Computed values

Ga2AlP2As (P3m1) by MACE-MPA-0 (machine-learned potential) -> lowest zone-center optical phonon frequency (negative if imaginary) 72.98 1/cm
Mn₂TlSbTe (I4mm, tetragonal) by HSE06 -> net spin moment 0.00 μ_B/atom
ordered Ga₀.₅Al₀.₅Sb (P4̄m2, tetragonal), +1.5% biaxial strain in the (001) plane by PBE0 (remark: doubtful) -> calculated direct gap Eg,dir 1.573 eV
NiRu2Al3 (P-3m1) by PBEsol -> polycrystalline P-wave velocity 6.987 km/s, shear sound speed (polycrystalline) 3.997 km/s, θD from the mean sound velocity 567.2 K
OsBe₃ (Fm3̄m, cubic) by r2SCAN -> formation enthalpy -0.07 eV atom⁻¹
CaAlH₄(BH₄) (P4̄2m, tetragonal) by r2SCAN -> net spin moment 0.00 μ_B/atom
MgO (Fm3̄m, cubic), -2.4% biaxial strain in the (111) plane by SevenNet-0+D3(BJ) (machine-learned potential) -> strain energy 12.22 meV atom⁻¹, direction-averaged in-plane stress σip (positive for tension) -9.447 GPa
zinc-blende Sn₀.₅Ge₀.₅, -1.5% biaxial strain in the (001) plane by r2SCAN -> N(E) within ~0.2 eV of EF 0.013 states/eV per atom, strain energy 4.217 meV atom⁻¹, direction-averaged in-plane stress σip (positive for tension) -1.524 GPa
M'-YTaO₄ by PBEsol -> formation enthalpy -3.34 eV atom⁻¹; vs observed: formation enthalpy = -2067 kJ/mol (M' monoclinic, powder, 298 K, oxide melt solution calorimetry with literature oxide enthalpies)
NbFeAs (F4̄3m, cubic) by PBE -> ρ 8.03 g/cm3, cohesion energy 5.48 eV atom⁻¹
fcc Cu, at 3 GPa by PET-OMAD-S (machine-learned potential) -> Voigt–Reuss–Hill shear modulus 55.81 GPa, VRH Young's modulus 150.5 GPa, C11 201.9 GPa, C12 147.5 GPa, C44 89.89 GPa, Hill-averaged Poisson ratio 0.348; vs observed: Cu (Fm-3m) at ambient pressure: shear modulus = 44 GPa (approximate value), Young's modulus = 120 GPa (hard drawn), Poisson's ratio = 0.34 (isotropic); Cu (cubic, Fm-3m) at ambient pressure: C12 = 121.4 GPa (single crystal, 298 K), C44 = 75.4 GPa (single crystal, 298 K); Cu (fcc, Fm-3m) at ambient pressure: C11 = 168.7 GPa (300 K, resonant ultrasound spectroscopy)
Eu₂CuBe₃Ge₄ (P4̄m2, tetragonal) by r2SCAN -> formation enthalpy -0.39 eV atom⁻¹
Sr₃Cu₂Fe₂O₅Se₂ (I4/mmm, tetragonal) by r2SCAN -> ρ 5.82 g/cm3, energy relative to competing phases -18 meV atom⁻¹, cohesion energy 4.91 eV atom⁻¹
ZnTe (F-43m), (110) surface, 4.4 Å film by HSE06@PBE -> calculated band gap 3.16 eV; vs observed: bulk ZnTe (F-43m): band gap = 2.26 eV
CsBaBiF₆ (P2₁/m, monoclinic), element: F, temperature: 800, vacancies: 0 by PET-MAD corrected by r²SCAN, by classical dynamics -> log Dtr (or upper bound) for F in the ideal lattice from DFT-corrected MLIP MD at T = 800 K -5.13 cm²/s, log F-ion conductivity (or upper bound) of the defect-free crystal at 800 K -0.20 log₁₀ of S/cm, Arrhenius activation energy of fluorine diffusivity in the pristine bulk crystal from MD simulations using a DFT-corrected machine-learning potential 0.31 eV
NH4SF3 (P-1) by r²SCAN+D4 -> ρ 2.08 g/cm3, energy relative to competing phases 193 meV atom⁻¹
1T-TiS₂ (P3̄m1, trigonal) by vdW-DF-cx -> barrier height for layer gliding 4.67 meV/Å^2
CsYHgSe₃ (Cmcm, orthorhombic) by r²SCAN+rVV10 -> cell volume per atom 30.9 Å3/atom; vs observed: volume = 30.65 Å³/atom (153 K, diffraction)
CaP (Fm3̄m, cubic), wavelength: 800, thickness: 10 by PBEsol -> minimum plasma energy over polarizations 4.39 eV, spectral width of the transparent region above the lowest plasmon frequency 0.00 eV, reflectance at 800 nm 67 %, −Re(ε)/Im(ε) at a wavelength of 800 nm 0.93, L* 76, a* (redness/greenness) 23
CaSi₂ (I4₁/amd, tetragonal) by PBEsol with the coupling to phonons -> γ 2.65 mJ/(mol K²)
BiMnO(AsO₄) (P1̄, triclinic) by r²SCAN+rVV10 -> cell volume per atom 13.5 Å3/atom
Na2S (Pmm2) by r2SCAN -> ρ 1.81 g/cm3, cohesion energy 2.88 eV atom⁻¹; vs observed: Na2S (C1, Fm-3m): density = 1.856 g/cm³; Na2S (antifluorite, Fm-3m): cohesive energy = 207.4 kcal/mol
AlVO₃ (R3̄, rhombohedral) by r²SCAN+U -> ρ 4.48 g/cm3, energy relative to competing phases 19 meV atom⁻¹
Zr₂SiAsPo₂ (P4̄m2, tetragonal) by PBEsol -> phonon-limited TCR at 300 K 0.38 % per K